Calculated properties

PBEsol predicts that ordered Sc0.5Ga0.5N (R3m) (remark: without LO-TO splitting) has a highest optical phonon frequency at Γ of 640 cm⁻¹.
r2SCAN gives the radium cobalt chromium oxide RaCoCrO4 (Cc) a volume of 16.3 Å³ per atom.
HSEsol predicts that CsZnAs (P63/mmc) has a volume of 29.8 Å³ per atom.
r2SCAN+rVV10 gives the calcium magnesium phosphide Ca2MgP2 (Cmc21) a net magnetization of 0.00 μB per atom.
VASP (PBEsol with hybrid band edges) predicts that 10^19 cm⁻³ Be-doped BAs from growth at 900 °C and anion share 1 has a log₁₀ of the valence-band hole concentration in cm⁻³ of 19.00, a decimal logarithm of the solubility in atoms per cubic centimetre of 19.22 and a supersaturation Δμ of -0.105 eV.
r2SCAN+rVV10 gives K3Cu3Bi2 intermetallic (R-3m) a formation energy from the elements of -0.15 eV/atom.
r2SCAN gives Li2Ge2Br3Cl3 (R3) a theoretical density of 3.05 g/cm3, an E_compound − E_competing phases of 43 meV per atom and a cohesive energy (E_coh) of 3.07 eV/atom.
r2SCAN+U predicts that CaCo(TeO3)2 (P21/c) has a theoretical density of 5.48 g/cm3.
DD-r2SCANH with spin-orbit coupling gives Rb2(NO2)I (Cm) a DD-r2SCANH minimum direct gap minus fundamental gap of 0.10 eV.
r2SCAN, harmonic predicts that the cesium iridium bromide Cs3Ir2Br9 (P63/mmc) (element: Cs) has a min. optical phonon freq. at Γ (DFT-r2SCAN, neg. if imag.) of 17 cm⁻¹, a highest Γ-point phonon frequency without LO-TO splitting (r2SCAN) of 231 cm⁻¹, a lowest wavenumber of the cell-doubling phonons calculated with r2SCAN (negative if imaginary) of 8 cm⁻¹, a r2SCAN imaginary soft-mode frequency (most negative value, 0 if none) of 0 cm⁻¹, a phonon cutoff frequency from r2SCAN of 231 cm⁻¹ and an average phonon frequency (r2SCAN) of 105 cm⁻¹.
PBEsol predicts that Cu (Fm-3m) has a highest zone-center phonon frequency of the computed cell of 256.3 cm⁻¹, a Poisson's ratio (Voigt–Reuss–Hill average) of 0.340, a longitudinal wave velocity of the polycrystalline aggregate of 5.121 km/s, a polycrystalline shear wave velocity of 2.520 km/s and a Debye temperature from elastic constants of 374.8 K. Experimentally, it has a Poisson's ratio of 0.35 (annealed), a longitudinal speed of sound of 5010 m/s, or 5.01 km/s (298 K, rolled), a transverse speed of sound of 2.27 km/s (approximate) and a Debye temperature of 310 K (fcc, 298 K).
r2SCAN+rVV10 predicts that the rubidium chromium fluoride Rb2CrF6 (P63mc) has a volume of 15.6 Å³ per atom. Experiment gives Rb2CrF6 (Fm-3m) a volume of 17.20 Å³/atom (diffraction).